Simulation summary

| Compound | Space group | System | Functional | Remark | Result | measured |
|---|---|---|---|---|---|---|
| monoclinic PS2 | C2/m, monoclinic | lattice fixed to that of AsS2 | r2SCAN+D3(BJ) | - | calculated energy gap 0.9 eV | - |
| triclinic Pt5S4Se3Te3 | P1, triclinic | - | r2SCAN+D3(BJ)-ATM+SOC | - | D(E) averaged from about 0.4 eV below to about 0.4 eV above EF 0.233 states/eV per atom | - |
| monoclinic FeLiMgO3 | C2, monoclinic | Co-for-Fe substitution (Co_Fe), 1/8 substitution | r2SCANh | doubtful | calculated widest DOS gap near the Fermi level EF 2.044 eV | - |
| Pd(111) on LaInO3(100) (orthorhombic perovskite structure) | - | - | r2SCAN+rVV10 | this method failed a lab check: a work of adhesion's change between two substrates | interfacial work of separation 1.58 J m-2; work of adhesion (capped at twice the metal surface energy) 1.58 J m-2; θc 99 ° | - |
| TiV5Sn2 | P-4m2 | - | r2SCAN meta-GGA | - | small-sphere absorption in water over the 400–700 nm range 12 μm²/μm³; small-sphere absorption in water over the 700–1350 nm range 4.2 μm²/μm³ | - |
| orthorhombic Fe13Ni3 | Amm2, orthorhombic | - | r2SCAN meta-GGA | - | worst-axis resistivity scaling figure of merit ρ0 × λ 11.4 ×10⁻¹⁶ Ω m²; degree of spin polarization of the current 88 % | - |
| rock-salt MgO (100) deposited on trigonal BaMg2P2 (10-11) | - | - | r2SCAN+rVV10 | - | interfacial work of separation 0.510 J m-2; shortest film–substrate distance 2.09 angstrom; interface dipole Δ -0.132 eV | - |
| tetragonal LaPd9Sn2 | P4/mmm, tetragonal | - | r2SCAN meta-GGA | - | atomic volume 17 Å3/atom | - |
| BeSnSb2 | I-42d | - | r2SCAN with spin–orbit coupling | The undoped crystal's own electrons and holes change the coefficient by 10 μV/K or more up to 10¹⁹ per cm³ at 300 K, up to 10¹⁹ at 600 K and up to 10²⁰ at 900 K, and the second set's often at heavier doping and lower temperature too. Those values hang on the gap, and on giving electrons and holes the same relaxation time. r2SCAN usually makes a gap too narrow. HSE06 gives these bands a gap of 0.37 eV | undoped electrical conductivity over relaxation time at 300 K 0.32 ×10¹⁸ per Ω m s; undoped electrical conductivity over relaxation time at 600 K 1.7 ×10¹⁸ per Ω m s; undoped electrical conductivity over relaxation time at 900 K 4.1 ×10¹⁸ per Ω m s | - |
| tetragonal BiSbU | P4/nmm, tetragonal | +1.2% (001) biaxial strain | PET-OMat-S (machine-learned potential) | - | atomic volume 29 Å3/atom | - |
| rhombohedral O7PV3 | R3m, rhombohedral | - | r2SCAN+U | - | Pugh's ductility index (B/G) 3.52; longitudinal elastic wave velocity (vl) 7.52 km/s; transverse acoustic velocity 3.41 km/s; average elastic wave velocity vm 3.85 km/s; θD 505 K; κ_min 1.5 W/m-K | - |
| Sc2Se | Pnma | - | r2SCAN meta-GGA | - | volume dependence of the magnetic moment, ∂ln m/∂ln V 1.31; incompressibility K 78.0 GPa | - |
| Nb3SnP2 | P-6m2 | - | r2SCAN meta-GGA | - | atomic volume 17 Å3/atom | - |
| monoclinic palladium diselenide | P21/c, monoclinic | - | r2SCAN+rVV10 | - | heat of formation -0.3 eV per atom | - |
| Sr8Mn2FeN8 | C2/m | - | HSE06 hybrid DFT | - | calculated energy gap for one spin direction 1.48 eV | - |
| CaY2Zn3 | P4/mmm | - | r2SCAN meta-GGA | - | G 33.9 GPa; Young modulus 83.9 GPa; Poisson ratio (ν) 0.24; crystal density 4.94 g cm⁻³; incompressibility K 53.2 GPa; elastic anisotropy index Aᵁ 0.43 | - |
| cubic sodium thioantimonite | P213, cubic | - | r2SCAN meta-GGA | - | static dielectric constant ε0 12 | - |
| triclinic C28H22N2Nd2O18 | P-1, triclinic | - | r2SCAN+rVV10 | - | electron effective mass along a direction 28° from [1−10] 8.9 m_e; electron effective mass along a direction 15° from [11−1] 15 m_e; electron effective mass along a direction 20° from [111] 35 m_e | - |
| Bi (0001)/NaF (001) (rock salt type) stack | - | - | r2SCAN+rVV10 | this method failed a lab check: a work of adhesion's change between two substrates | interfacial work of separation 0.19 J m-2; work of adhesion (capped at twice the metal surface energy) 0.19 J m-2; θc 113 ° | - |
| tetragonal Au2K4ORb2 | I4/mmm, tetragonal | - | r2SCAN meta-GGA | - | calculated band-gap energy (incl. SOC) 0.00 eV | - |
| orthorhombic NiP2W | Pmn21, orthorhombic | - | r2SCAN meta-GGA | - | G 103 GPa; Young modulus 255 GPa | - |
| Cmc21 Si2N2O(100) on P63/mmc InGaO3(0001) | - | - | r2SCAN+rVV10 | - | shortest film–substrate distance 1.63 angstrom | - |
| orthorhombic BFMg2O3 | Pnma, orthorhombic | missing Mg atom (v_Mg), 4c site (0.13, 0.25, 0.57), most favorable growth conditions for this defect | r2SCAN with HSE06 band edges | further charges may be stable | formation energy at the VBM for charge state +2 4.34 eV; formation energy at the VBM for charge state -1 3.98 eV; formation energy at the VBM for charge state -2 6.80 eV | - |
| triclinic N4Sr4Zr | P-1, triclinic | at T = 600 K | r2SCAN meta-GGA | - | lattice thermal conductivity κL 1.7 W/m-K; lattice thermal conductivity without isotope scattering 1.7 W/m-K; phonon thermal conductivity for a grain size of 100 nm 1.4 W/m-K; lattice thermal diffusivity (D_lat) 0.82 mm²/s; isochoric heat capacity per unit volume 2.01 MJ/(m³ K); heat-capacity-weighted anharmonic linewidth-to-frequency ratio in percent 6.6 | - |
| orthorhombic ordered Rb0.5Li0.5Br | Immm, orthorhombic | uniaxial [100] strain of +0.75% | MACE-MPA-0 (machine-learned potential) | - | atomic volume 33 Å3/atom | unstrained Rb0.5Li0.5Br (Cmcm): volume = 31.56 Å³/atom (diffraction) |
| LaTi6O12 | Cm | - | r2SCAN+U | - | volume magnetization μ0M 0.16 T | - |
| orthorhombic CeHNiSn | Pnma, orthorhombic | - | r2SCAN meta-GGA | - | lightness (L*) 74; CIE 1976 a* coordinate 0.00; CIELAB b* 5; chroma in the CIE L*a*b* colour space 5 | - |
| tetragonal BaCu2Se2 | I4/mmm, tetragonal | hole transport | r2SCAN with spin–orbit coupling | The undoped crystal's own electrons and holes change the coefficient by 10 μV/K or more up to 10¹⁸ per cm³ at 600 K and up to 10¹⁹ at 900 K, and the second set's often at heavier doping and lower temperature too. Those values, of which some even have their sign reversed, hang on the gap, and on giving electrons and holes the same relaxation time. r2SCAN usually makes a gap too narrow. HSE06 gives these bands a gap of 1.16 eV | Seebeck coefficient α for a doping density of 1e+18/cm³ at 300 K 578 uV/K; Seebeck coefficient α for a doping density of 1e+19/cm³ at 300 K 384 uV/K; Seebeck coefficient α for a doping density of 1e+20/cm³ at 300 K 216 uV/K; Seebeck coefficient α for a doping density of 1e+21/cm³ at 300 K 108 uV/K | - |
| WO3 | Pbcm | - | r2SCAN meta-GGA | - | tungsten 5d occupation number per atom 3.0; occupied W 5d band center relative to the valence band maximum -4.56 eV; oxygen 2p occupation number per atom 4.8; occupied O 2p band center relative to the valence band maximum -2.90 eV | - |
| monoclinic CaFeO6Si2 | C2/c, monoclinic | - | r2SCAN+U | - | heat of formation -2.9 eV per atom | formation enthalpy = -2843.4 kJ/mol (hedenbergite, 298.15 K) |
| Na4YSc3Se8 | R-3m | - | r2SCAN with spin–orbit coupling | - | energy separation of the spin-split valence bands 0.00 meV; valence-band spin-splitting constant 0.00 eV Å; spin-splitting energy ΔE (CB) 0.00 meV; spin-splitting parameter α of the conduction band 0.00 eV Å | - |
| TlSe-type thallium monosulfide | - | r2SCAN+rVV10 optimized structure | G0W0@HSE06 | - | calculated energy gap 1.5 eV | band gap = 0.9 eV |